DFT results

compound; space group; system; functional; remark; result; experiment
Ru7IrO16; Immm; neutral O vacancy, site 8l at 0 0.19 0.37, O-rich; r²SCAN; -; "formation energy before geometry optimization 4.14 eV; ΔM_net -0.1 μ_B"; -
Nb6MoRu; I4/mmm; (114) surface; r2SCAN+rVV10; -; vacuum work function 4.5 eV; -
Pt2Sn3; P63/mmc; -; PBEsol + spin-orbit coupling; -; "rms Fermi velocity 0.81 ×10⁶ m/s; Allen–Dynes logarithmically averaged phonon energy 8.5 meV; ħω̄_2 11 meV; λ⟨ω²⟩ 50 meV²; energy below which phonons contribute 50% of the EPC constant λ 8.3 meV; highest phonon energy ħω_max 23 meV"; -
Ba2PdCl6; P21/c; -; r2SCAN+rVV10; -; "average Bader charge of Ba 1.62 e; average Bader charge of Pd 0.65 e; average Bader charge of Cl -0.65 e"; -
CdZn3S4; P-43m, no. 215; point defect F_S, in the growth environment that most promotes this defect; r2SCAN with HSE06 band edges; further charges may be stable; "charge-state +1 formation energy (EF at the VB maximum) -0.69 eV; charge-state -1 formation energy (EF at the VB maximum) 3.92 eV"; -
CaPdSb; Pnma; -; r²SCAN; -; "C11 106 GPa; C12 40.2 GPa; C13 49.1 GPa; C22 143 GPa; C23 72.4 GPa; C33 132 GPa"; -
Ba3Ti2O6; I4/mmm, no. 139; point defect V_Ti^{0}, 44-atom supercell; GGA-PBEsol; -; density of states within about 0.4 eV of the Fermi energy 0.291 states/eV per atom; -
BaNaAuF6; C2, no. 5; -; r²SCAN; -; frequency of the lowest Γ-point optical mode (negative values denote imaginary frequencies) 47.81 cm⁻¹; -
TlCrBr2F; P4/mmm, no. 123; -; r2SCAN+U+rVV10; -; "interband transition threshold 1.65 eV; solar-weighted absorptance of an optically thick sample 83 %; visible light transmittance of a 10 nm film 80 %; width of the photon-energy range with hyperbolic dispersion 0.07 eV; mean interband ε″ (800–2500 nm) 0.09"; -
InGaO3; R-3, no. 148; point defect O_i, in the growth environment that most promotes this defect; r2SCAN with HSE06 band edges; -; "charge-state +2 formation energy (EF at the VB maximum) 1.56 eV; charge-state +1 formation energy (EF at the VB maximum) 2.25 eV; charge-state 0 formation energy (EF at the VB maximum) 3.42 eV; charge-state -1 formation energy (EF at the VB maximum) 6.75 eV; charge-state -2 formation energy (EF at the VB maximum) 9.83 eV"; -
Ni2BiS; Fmm2, no. 42; -; r2SCAN+rVV10; -; calculated VBM–CBM gap 0.0 eV; -
Y3In3Se2S4; P1, no. 1; -; GGA-PBEsol; -; formation energy -1.4 eV/atom; -
MgIrAl; P-62m, no. 189; -; r²SCAN; -; "reflectivity (450 nm) 59 %; reflectivity (550 nm) 65 %; reflectivity (633 nm) 59 %; reflectivity (650 nm) 59 %"; -
K2CuTaSe4; Fddd; holes; HSE06 + spin-orbit coupling; -; "S (900 K, doping 1e+18 cm⁻³) 774 μV/K; S (900 K, doping 1e+19 cm⁻³) 575 μV/K; S (900 K, doping 1e+20 cm⁻³) 378 μV/K; S (900 K, doping 1e+21 cm⁻³) 190 μV/K"; -
cubic YZn(100)/orthorhombic Sb2S3(100) contact; -; -; r2SCAN+rVV10 with HSE06 band edges; this method failed a lab check: a barrier's change between two metals on one substrate; "Schottky barrier height for electrons 0.527 eV; Schottky barrier height for holes 1.26 eV"; -
zinc titanium nitride; P2_1, no. 4; -; HSE; -; calculated Eg^dir 2.92 eV; -
B4PBiSb2; R3m, no. 160; -; r2SCAN0; -; calculated lowest direct bandgap 1.764 eV; -
manganese telluride; P4_2/mnm, no. 136; -; r²SCAN; not the ground state; largest single-site spin moment (m_max) 4.482 μ_B; MnTe (P63/mmc): ordered moment = 4.62 μB (for Mn, at 2 K, by neutron diffraction, on a single crystal)
Ni2SnSb; Pbcm; -; r²SCAN; -; "unit-cell edge length a 7.920 angstrom; unit-cell edge length b 6.802 angstrom; lattice parameter c 5.048 angstrom; D_calc 8.739 g/cc; mean nearest-neighbour (NN) spacing 2.556 angstrom; min. internuclear distance 2.524 angstrom"; -
monoclinic zirconia; -; C_O–Sr_Zr center; r²SCAN; -; "lowest total energy found for defects 3.88 Å apart minus that of the nearest pair in the -4 charge state -0.90 eV; lowest total energy found for defects 4.05 Å apart minus that of the nearest pair in the -4 charge state -0.76 eV; lowest total energy found for defects 4.27 Å apart minus that of the nearest pair in the -4 charge state -0.75 eV; lowest total energy found for defects 4.4 Å apart minus that of the nearest pair in the -4 charge state -0.83 eV; lowest total energy found for defects 4.47 Å apart minus that of the nearest pair in the -4 charge state -0.74 eV; lowest total energy found for defects 4.52 Å apart minus that of the nearest pair in the -4 charge state -0.51 eV"; -
MgHgTe2; I-42d, no. 122; -; HSE06 + spin-orbit coupling; -; intrinsic S at 900 K -477 μV/K; -
Ba3AlP3; Cmce, no. 64; -; r2SCAN+rVV10; -; "average Bader charge of Ba 1.33 e; average Bader charge of Al 2.06 e; average Bader charge of P -2.02 e"; -
YbSi3; I4/mmm; -; r²SCAN; -; "dNN(Si–Si) 2.42 angstrom; NN Yb–Si separation 2.94 angstrom"; -
dinickel boride; I4/mcm, no. 140; at p = 1.5 GPa; r²SCAN; -; frequency of the lowest Γ-point optical mode (negative values denote imaginary frequencies) 162.4 cm⁻¹; -
TiRhCoTl; F-43m, no. 216; -; SevenNet-0 (machine-learned potential); -; "polycrystalline longitudinal sound velocity 3.985 km/s; transverse elastic wave velocity in the polycrystal 1.041 km/s; ΘD (elastic) 141.4 K"; -
calcium orthostannate; P-62m, no. 189; -; HSE; -; calculated Eg^dir 4.38 eV; Ca2SnO4 (Pbam): band gap = 5.05 eV
spinel magnesium orthogermanate; -; -; r²SCAN; -; ε∞ (r2SCAN) 3.14; -
seleninyl fluoride; Pca2_1, no. 29; -; rVV10; -; frequency of the lowest Γ-point optical mode (negative values denote imaginary frequencies) 37.06 cm⁻¹; -
Ba2ZrVS6; Fm-3m, no. 225; -; r2SCAN + spin-orbit coupling; -; spin magnetization 0.05 T; -
rocksalt lanthanum monotelluride; -; -; RPBE; -; bulk elastic modulus 50 GPa; bulk modulus = 60.6 GPa
InAlTe2; I4/mcm, no. 140; free carriers (electrons); r2SCAN + spin-orbit coupling; The undoped crystal's own electrons and holes change the coefficient by 10 μV/K or more up to 10¹⁹ per cm³ at 300 K, up to 10¹⁹ at 600 K and up to 10²⁰ at 900 K, and the second set's often at heavier doping and lower temperature too. Those values, of which some even have their sign reversed, hang on the gap, and on giving electrons and holes the same relaxation time. r2SCAN usually makes a gap too narrow. HSE06 gives these bands a gap of 0.18 eV; "S (900 K, doping 1e+18 cm⁻³) 11 μV/K; S (900 K, doping 1e+19 cm⁻³) -14 μV/K; S (900 K, doping 1e+20 cm⁻³) -136 μV/K"; -
KDyP4O12; C2/c, no. 15; -; HSE; -; "high-frequency dielectric constant ε∞ 2.54; index of refraction (n) 1.59; birefringence 0.008; reflectivity below the band gap 0.052; clamped-ion polarisability 18.9 Å³ per formula unit"; -